Simulation summary

GGA-PBE run on ZrCl2 (zirconium dichloride) (R3m) finished: calculated density = 3.55 g/cc, energy above the convex hull of competing phases = -62 meV/atom, cohesive energy of the solid = 4.73 eV/atom
GGA-PBEsol run on KLiTe (P4/nmm), uniaxial strain ε = +1% along [001] finished: lowest zone-centre optic mode frequency (negative when imaginary) = 67.86 cm-1, Tr(κL)/3 at 300 K = 2.274 W/m·K, κL (⊥ c, 300 K) = 2.721 W/m·K, c-axis κ_lat at 300 K = 1.380 W/m·K, isotopically pure lattice thermal conductivity κ_pure at 300 K, averaged over x, y and z = 2.363 W/m·K
AM05 run on AgAl5S8 (F-43m) finished: computed energy gap = 1.26 eV
r²SCAN+rVV10 run on Cr2Se3 (C2/m) finished: calculated density = 5.55 g/cc, cohesive energy of the solid = 3.91 eV/atom, electronic density of states at the Fermi level N(EF) = 0.156 per eV per atom [observed: density = 5.84 g/cm³ (M (monoclinic, I2/m), X-ray density); Cr2Se3 (phase not stated): cohesive energy = 3.47 eV per atom (heats of formation)]
r²SCAN (Freysoldt) run on vacancy on a fourfold site with Zr and Mg neighbors in polar-phase HfO2 for Δμ(O) = −2 eV finished: trap depth of the first electron = 1.62 eV, first-electron lattice relaxation energy E_rel = 1.07 eV, effective electron correlation energy U = 0.475 eV, binding energy = 1.46 eV
r²SCAN run on KInTe2 (I4/mcm) finished: mean atomic volume = 35.2 A^3/atom [observed: volume = 33.53 Å³/atom (diffraction)]
GGA-PBEsol run on body-centered cubic lithium metal, (001) biaxial strain, ε = +0.8% finished: ab-plane ρ × λ = 9.394 10⁻¹⁶ Ω m², bulk resistivity × MFP, c direction = 9.366 10⁻¹⁶ Ω m², energy difference ΔE with respect to the unstrained lattice = -0.050 meV/atom, avg. in-plane stress (+ = tension) = -0.069 GPa
PBE+D3(BJ) run on 2H-tin disulfide (P-3m1), pressure: 1 GPa finished: elastic stiffness constant C33 = 42.96 GPa, elastic stiffness constant C44 = 15.17 GPa, Hill-averaged Poisson ratio = 0.252 [observed: SnS2 (2H (also labelled 1T), trigonal berndtite, P-3m1) at ambient pressure: C33 = 39 GPa (single crystal, 295 K, rho*v_L^2 from time-domain Brillouin scattering velocity)]
PBEsol, from the optical spectrum run on SiSb (P4/nmm), wavelength: 633, thickness: 10 finished: Drude plasma energy ħω_p = 8.98 eV
PBE+D3(BJ) run on TiPI (P3m1), two-dimensional crystal, 4 ML finished: energy of cleavage = 0.71 J m-2
GGA-PBE run on GaMo4S8 (F-43m) finished: calculated density = 4.99 g/cc, energy above the convex hull of competing phases = 43 meV/atom, cohesive energy of the solid = 4.81 eV/atom, electronic density of states at the Fermi level N(EF) = 0.78 per eV per atom
GFN1-xTB (tight binding) run on Ti (P6/mmm), at 6 GPa finished: mean atomic volume = 17.5 A^3/atom [observed: Ti (P63/mmc) at ambient pressure: volume = 17.66 Å³/atom (diffraction)]